Computed values

At the r2SCAN level, Bi$_2$CoZr$_6$ [P$\bar{6}$2m] shows a mean imaginary part of the interband dielectric function from 800 to 2500 nm of 33. At the r2SCAN level, AgAlGeO$_4$ [I$\bar{4}$] shows an O c-axis RMS displacement at 298 K of 0.116 angstrom and a r.m.s. amplitude of thermal vibration of O transverse to the c-axis at T = 298 K of 0.101 angstrom. According to r²SCAN+U, F$_{11}$Hf$_2$NaV [C2/m] has a net spin moment of 0.00 μB/atom. At the r2SCAN level, LaPd2In2 [P21/m] (remark: metallic, and in good metals electrons carry most of the heat) shows an electronic part of the thermal conductivity at 300 K derived from the electrical resistivity via the W–F law of 15 W/mK, a B/G ratio of 6.35, a speed of sound (longitudinal) of 3.60 km/s, a transverse sound velocity of 1.30 km/s, a Debye sound velocity v$_D$ of 1.47 km/s, a Debye temperature (Θ$_D$) of 154 K and a lower limit of lattice thermal conductivity of 0.43 W/mK. According to r2SCAN, wurtzite InN [P63mc] has a wavenumber shift per unit pressure of the highest-lying mode of 5.5 cm-1/GPa, a Grüneisen parameter γ$_i$ of the highest-wavenumber mode of 1.34, a min. Grüneisen γ (modes ≥ 50 cm-1) of -0.7 and a bulk modulus of 140 GPa. In the lab, it shows a bulk modulus of 125.5 GPa (wurtzite, X-ray diffraction). At the r²SCAN+U level, Ca3GdTi4O12 [Pm] shows a V$_{zz}$(Gd) of -10.2 ×10²¹ V/m², a η of the EFG at Gd of 0.43, a Gd quadrupolar coupling magnitude of 312 MHz and a highest ν$_{NQR}$(Gd) of 161 MHz. According to r²SCAN+rVV10 with HSE06 band edges, BiOI(001) with a hexagonal BN(0001) overlayer has a VBM of BN relative to BiOI of 0.24 eV. According to r2SCAN, Fe$_2$N$_3$S [Pm] (remark: doubtful: the cell isn't fully relaxed) has a calculated E$_g$ of 0.00 eV. According to PET-OMAD-S (machine-learned potential), AlCaGaIn$_2$ [I$\bar{4}$m2] has an atomic volume of 23.9 Å³/atom. According to r²SCAN+rVV10, AgBr$_6$Ir [C2/m] has a reflectivity (450 nm) of 14 %, a reflectivity (550 nm) of 12 %, a reflectivity (633 nm) of 10 % and a reflectivity (650 nm) of 11 %. According to PBEsol, Na2Li2ZrS2O2 [C2/m] has a heat of formation of -1.85 eV atom⁻¹. According to r²SCAN+rVV10, Ga$_2$I$_6$Sr [R3] has a V$_{zz}$(Sr) of -2.37 ×10²¹ V/m², a η of the EFG at Sr of 0.00, a Sr quadrupolar coupling magnitude of 17.5 MHz and a highest ν$_{NQR}$(Sr) of 2.92 MHz. According to r2SCAN, CuGe$_2$Mg$_3$Y$_3$ [P$\bar{6}$2m] has a V$_{zz}$(Y) of -3.00 ×10²¹ V/m², a η of the EFG at Y of 0.46, a V$_{zz}$(Mg) of 0.73 ×10²¹ V/m², a η of the EFG at Mg of 0.93, a Mg quadrupolar coupling magnitude of 3.54 MHz and a highest ν$_{NQR}$(Mg) of 0.946 MHz. At the PBEsol+DMFT at 600 K with a fixed double counting, paramagnetic level, Mn$_2$OTi$_4$ [Fd$\bar{3}$m] (double counting: fixed, bands: pbesol, kelvin: 600) shows a paramagnetic DMFT band gap of 0.0 eV, a ratio of the DMFT effective mass to the band mass of 1.34, an electronic specific heat coefficient γ per formula unit from dynamical mean-field theory of 15.2 mJ/(mol K²), a DMFT local moment m$_{loc}$ on long timescales of 0.48 Bohr magnetons and a DMFT local moment μ$_{loc}$ (instantaneous) of 2.18 Bohr magnetons. According to HSE06, AgFLaP [P4/nmm] has a calculated E$_g$ of 0.41 eV. According to r2SCAN, O$_9$Sc$_2$Se$_3$ [P6$_3$/m] (evaluated at temperature T = 300 K) has a median v$_g$ (heat carriers) of 2.0 km/s. At the r2SCAN level, neutral antisite gallium on the germanium sublattice in GaGeIr$_2$La [P4/nmm] (periodic cell with 30 atoms) shows a N(E) within ~0.4 eV of E$_F$ of 0.529 states/eV per atom. At the r²SCAN with HSE06 band edges level, magnesium substituting for gallium in Ga$_3$O$_{14}$SbSi$_2$Sr$_3$ [P321] (remark: further charges may be stable) shows an emission FWHM at 300 K for electron capture in charge state 0 of 0.72 eV. At the HSE06 level, Br$_6$NaNpRb [P$\bar{3}$1c] shows a calculated E$_g$ of 3.14 eV. At the r²SCAN+rVV10 level, Cl$_3$Li$_7$O$_2$ [I4/mmm] shows a density of 2.10 g/cm^3, a formation energy ΔE$_{cp}$ relative to the most competing phases of 20 meV/atom and a cohesive energy of 3.79 eV atom⁻¹. At the r²SCAN+rVV10 level, Rb3CeP2Se8 [P21/c] shows a mean net atomic charge of Rb from Bader analysis of 0.82 e, a mean net atomic charge of Ce from Bader analysis of 1.82 e, a mean net atomic charge of P from Bader analysis of 0.53 e and a mean net atomic charge of Se from Bader analysis of -0.67 e. At the r²SCAN with HSE06 band edges level, the germanium vacancy in monoclinic CaGe$_2$O$_5$ (crystallographic site 4e at (0, 0.69, 0.25), synthesis conditions most favoring the defect) shows a formation energy with the Fermi level at midgap of 5.67 eV. According to r2SCAN, CuNi$_2$RhSc$_4$ [R$\bar{3}$m] has an absorptive part of the interband relative permittivity at 3 eV of 7.9 and an absorptive part of the interband relative permittivity at 5 eV of 9.5. According to vdW-DF3-opt2, B2 AgSc [Pm$\bar{3}$m] has a heat of formation of -0.31 eV atom⁻¹. When it is measured, the formation enthalpy is -52.5 kJ/mol.